First-principles data

* CdZnTe₂(001)–NiAl interface: r2SCAN energy per unit interface area 1.38 J m⁻²
* YPd2Al4 (space group Pnma): r2SCAN λ_dip (reflectance) 480 nm, reflectivity at the bottom of the spectral dip 44 %
* TlRbClF (space group P3m1, trigonal): r2SCAN+rVV10 basal-plane hole effective mass 5.6 m0, hole eff. mass (c direction) 7.3 m0
* RuTiBiO₆ (space group P312, trigonal): r2SCAN CBM effective mass 2.80 m0
* Cu₂Au₈Mn (space group C2/m, monoclinic), biaxially strained by +0.75% in the (100) plane: HSE06 DOS near EF (about ±0.4 eV) 0.242 states/eV per atom, spin polarization around the Fermi energy -1.78 %, maximum atom-resolved spin moment 4.490 μ_B
* trigonal Sb₂Te(0001)/orthorhombic Sb₂S₃(100): r2SCAN+rVV10 (remark: this method failed a lab check: work of separation) separation work 0.26 J m⁻²
* film of hexagonal WSe₂(0001) on tetragonal BaTiO₃(100), fit 2: r2SCAN+rVV10 with HSE06 band edges valence band offset of WSe₂ with respect to BaTiO₃ 2.20 eV, conduction band offset of WSe₂ with respect to BaTiO₃ 0.332 eV
* IrZrHf₂ (space group Cmcm, orthorhombic): r2SCAN theoretical energy band gap 0.00 eV
* Au2SnBi (space group R-3m): r2SCAN Au 5d orbital occupancy per atom 9.6, barycentre of the filled part of the Au 5d band referenced to the Fermi energy -4.77 eV, Sn 5s orbital occupancy per atom 1.7, barycentre of the filled part of the Sn 5s band referenced to the Fermi energy -7.11 eV, Sn 5p orbital occupancy per atom 2.6, barycentre of the filled part of the Sn 5p band referenced to the Fermi energy -3.43 eV
* Al₂MgSe₄ (space group I4̄2m, tetragonal): r2SCAN+rVV10 electron mass m* in the basal (ab) plane 0.23 m0, electron effective mass along the c axis 0.26 m0
* NaBe6Al4SbO15 (space group R3m), temperature: 300, grain: 20: Boltzmann equation in PET-MAD, on a structure that the potential relaxed and DFT didn't average lattice thermal conductivity at 300 K from the Boltzmann transport equation with a machine-learned potential 12.81 W/(m K), BTE-calculated κ_latt in the direction of easiest heat flow at 300 K (ML interatomic potential) 13.93 W/(m K), Boltzmann-transport lattice thermal conductivity κl along the poorest-conducting direction at 300 K from a machine-learned force field 10.55 W/(m K), κph anisotropy ratio (max/min, 300 K, MLFF + BTE) 1.32, directionally averaged lattice thermal conductivity κL of the isotopically pure crystal at 300 K from the phonon BTE with an ML potential 12.84 W/(m K), average phonon linewidth-to-frequency ratio at 300 K from the Boltzmann transport equation with a machine-learned interatomic potential 0.86 %
* HgPtCl6 (space group C2/m), +1.5% uniaxial strain along [001]: rVV10 lowest optical phonon frequency at Γ (imaginary shown as negative) 44.37 cm-1
* Sc2Zr5O13 (space group R3): r2SCAN theoretical energy band gap 4.31 eV
* AgPt₅ (space group P4/mmm, tetragonal): MS-PBEl theoretical energy band gap 0.00 eV
* RuScCa₂O₆ (space group P2₁/c, monoclinic): r2SCAN stiffness coefficient c11 265 GPa, stiffness coefficient c12 136 GPa, stiffness coefficient c13 95.6 GPa, stiffness coefficient c22 291 GPa, stiffness coefficient c23 94.6 GPa, stiffness coefficient c33 314 GPa
* rutile-type CoF₂: r2SCAN+U a-axis lattice constant 4.689 angstrom, lattice parameter c 3.189 angstrom [lab value: a = 4.695, c = 3.182 Å (rutile, 300 K)]
* SnFeZnLaO₆ (space group Pc, monoclinic), Sn-119 Mossbauer data: r2SCAN isomeric shift of Sn referred to CaSnO₃ or SnO₂ 0.20 mm/s, QS(Sn) 0.43 mm/s, main component Vzz of the EFG tensor at Sn -5.17 ×10²¹ V/m², EFG asymmetry parameter η at the Sn site 0.26
* GaFe₈Nb₃ (space group R3m, rhombohedral): r2SCAN + spin-orbit coupling magnetization due to electron spin 1.16 T
* VCo5Ga6 (space group Immm), +1% biaxial strain in the (010) plane: SevenNet-l3i5 (machine-learned potential) E_strain 0.680 meV atom⁻¹, avg. in-plane stress (+ = tension) 0.925 GPa
* ordered TiI₁.₅Cl₁.₅ (space group Pm, monoclinic): r2SCAN+U+rVV10 theoretical direct band gap 1.52 eV, theoretical band-gap energy (incl. SOC) 1.50 eV
* AuCs₂As (space group Cmcm, orthorhombic), biaxially strained by +1.5% in the (001) plane: LDA (remark: doubtful: it relaxed to a cell whose proportions differ from the given one's by over 8%) E_strain 2.559 meV atom⁻¹, avg. in-plane stress (+ = tension) 0.835 GPa
* Al₄PtLaGe₂ (space group R3̄m, rhombohedral): r2SCAN real part of the relative permittivity at 633 nm 7.1, Im(ε) at 633 nm 25
* ordered Ta₀.₅Nb₀.₅S₂ (space group P6̄m2, hexagonal), 3/3 superlattice: HISS DOS near EF (about ±0.4 eV) 0.564 states/eV per atom
* InScAg₂S₄ (space group I4̄, tetragonal): r2SCAN high-frequency dielectric constant 6.01, ε0 − ε∞ 3.11, refr. index 2.45, optical anisotropy Δn 0.009, R (below Eg) 0.177, electronic dipole polarizability 29.1 Å³ per formula unit